We ran HSE on La4ZnTe3 (Cmmm) and found that its calculated E_gap with SO coupling is 0.00 eV. When ordered Hf0.75Ti0.25Rh (P4/mmm) is calculated with r²SCAN, the calculated E_gap with SO coupling is 0.00 eV. When BaAuGe3 (I4mm) is calculated with r²SCAN, the calculated E_gap with SO coupling is 0.00 eV. We ran r²SCAN on U3TaC4 (P2/c) and found that its calculated E_gap with SO coupling is 0.00 eV. We ran r²SCAN on ScHfAl2 (Cmmm) and found that its calculated E_gap with SO coupling is 0.00 eV. When GdReB4 (Pbam) is calculated with r²SCAN, the calculated E_gap with SO coupling is 0.00 eV. We ran r²SCAN on RbNp2F8 (C2/m) and found that its calculated E_gap with SO coupling is 0.00 eV. We ran HSE on ordered BiSb0.5As1.5 (Pmmn) and found that its calculated E_gap with SO coupling is 0.00 eV. We ran r²SCAN on LaAuGa5 (P4/mmm) and found that its calculated E_gap with SO coupling is 0.00 eV. We ran HSE on Cs2LiCu2Fe2TaSe8 (P2) and found that its calculated E_gap with SO coupling is 1.50 eV. When EuThTe6 (Amm2) is calculated with r2SCAN+rVV10, the calculated E_gap with SO coupling is 0.00 eV. As measured, WP2 (Cmc21) has a band gap of 0 eV (a metal, no gap). We ran HSE on monoclinic tungsten diphosphide and found that its calculated E_gap with SO coupling is 0.00 eV.